In experiments on GaPO4 (P3121), the band gap is 7.1 eV. At the HSE06 with spin-orbit coupling level, alpha-GaPO4 in P3_121, trigonal shows a CBM spin splitting (HSE06) of 0.000 meV, a HSE06+SOC band gap of 6.68 eV, a valence-band-edge spin splitting calculated with HSE06 of 1 meV, a Rashba parameter at the conduction band minimum (HSE06) of 0.00 eV Å, a difference between the minimum direct gap and the fundamental gap (HSE06+SOC) of 0.11 eV and a valley splitting at the valence band maximum (HSE06) of 1 meV.